Computed values

Formula & Symmetry & System & Method & Result & measured \\
\hline
SnMgSSe & - & sheet & WC & theoretical minimum direct band gap 1.731 eV & - \\
GaAl3P3Sb & Pmm2 & - & DD-RSH-CAM & theoretical minimum direct band gap 1.537 eV & - \\
BaCaIn2Al2Te8 & P422 & (001) biaxial strain, ε∥ = -3%, ε⊥ = 0 & DD-PBE0+SOC & theoretical minimum direct band gap 1.397 eV & - \\
C8H12N4 & P-1 & ε_[001] = +1.2%, uniaxial & HSE06+D3 & theoretical minimum direct band gap 4.925 eV & - \\
In2SeS & P3m1 & - & r²SCAN+D3(BJ) & theoretical minimum direct band gap 1.016 eV & - \\
AgIn2AsS2 & I-4m2 & at 4 gigapascals & GW (G0W0@HSE06) & theoretical minimum direct band gap 1.046 eV & - \\
In2Te3 & C2/m & sheet, 2-layer stack & HISS & theoretical minimum direct band gap 1.663 eV & bulk In2Te3 (F-43m): smallest direct gap 1.14 eV (298 K) \\
Ta2O5 & Cmmm & at 1.5 gigapascals & HSE06 hybrid DFT & theoretical minimum direct band gap 4.163 eV & Ta2O5 (Amm2) at ambient pressure: band gap 4.0 eV (powder, diffuse reflectance) \\
NbN & I41md & - & PBE0 & theoretical minimum direct band gap 1.799 eV & - \\
C8H12O4 & P-1 & at 6 gigapascals & DFT-LDA & theoretical minimum direct band gap 2.976 eV & - \\
CCl2F3I & Cmce & ε_[001] = +1.2%, uniaxial & SOGGA11-X & theoretical minimum direct band gap 5.286 eV & - \\
HgMg4Se2Te3 & R3m & under uniaxial strain of +1.6% in the [11-20] direction, other dimensions fixed & GW (G0W0@r²SCAN) & theoretical minimum direct band gap 1.755 eV & - \\
(1 0 0) HfZrSn2S8 surface & I-4m2 & 12.5 Å thick & SCAN+rVV10 & theoretical minimum direct band gap 0.849 eV & - \\
Sn4AtI7 & Cm & - & HSE12 & theoretical minimum direct band gap 2.419 eV; directional harmonic mean hole mass ⟨1/mh*⟩⁻¹ 0.754 mₑ & - \\
LaNbS4 & P2/c & - & sX-LDA & theoretical minimum direct band gap 1.604 eV & - \\
Ba2Lu2O5 & P4/mmm & -3% biaxial strain in the (001) plane & DSH+SOC & theoretical minimum direct band gap 4.699 eV & - \\
Al7P6Sb & Cm & - & HSE06 hybrid DFT & theoretical minimum direct band gap 1.212 eV & - \\
KB2BiO6 & R-3 & keeping the KB2SbO6 lattice & DFT (PBEsol) & theoretical minimum direct band gap 2.410 eV & - \\
(1 0 0) SrGaN surface & P4/nmm & 5.7 Å thick & HSE06 hybrid DFT & theoretical minimum direct band gap 1.364 eV & - \\
MgPbSeS & I41md & on the lattice of MgCdSeS & HSE06 hybrid DFT & theoretical minimum direct band gap 0.917 eV & - \\
W2SO5 & P4mm & - & HSE06 hybrid DFT & theoretical minimum direct band gap 1.805 eV & - \\
(0 1 0) ScAgTe2O8 surface & Cmmm & 10.7 Å thick & HSEsol & theoretical minimum direct band gap 1.051 eV & - \\
NbSe2IBr & P-1 & sheet, 1 layer thick & HSE12s & theoretical minimum direct band gap 2.084 eV; directional harmonic mean hole mass ⟨1/mh*⟩⁻¹ 1.241 mₑ & - \\
XeF2 & I4/mmm & - & HSE06+D3 & theoretical minimum direct band gap 4.834 eV & - \\
SrMgS2O8 & R-3 & - & HSE06 hybrid DFT & theoretical minimum direct band gap 8.163 eV & - \\
Mg2AsP7 & P1 & ε_[001] = -2%, uniaxial & r2SCAN meta-GGA & theoretical minimum direct band gap 0.759 eV & - \\
InGa2TeSe2 & - & sheet, uniaxial ΔL/L0 = +3% along the in-plane direction orthogonal to a shortest lattice vector & HSE06@PBE & theoretical minimum direct band gap 1.685 eV & - \\
ZrPtS2Se2 & C2/m & - & evGW@r²SCAN & theoretical minimum direct band gap 1.419 eV & - \\
Sb2Se2Te & R-3m & - & B3LYP+SOC & theoretical minimum direct band gap 0.991 eV & - \\
SrGaSiH & P3m1 & (10-10) biaxial strain, ε = -2.4% & DFT (PBEsol) & theoretical minimum direct band gap 0.923 eV & - \\
Sr2Mg3O5 & Immm & ε_[001] = +0.8%, uniaxial & LDA (VWN) & theoretical minimum direct band gap 1.845 eV & - \\
C18H10Cl2O2Te2 & P-1 & - & r²SCAN+rVV10 & theoretical minimum direct band gap 1.027 eV & - \\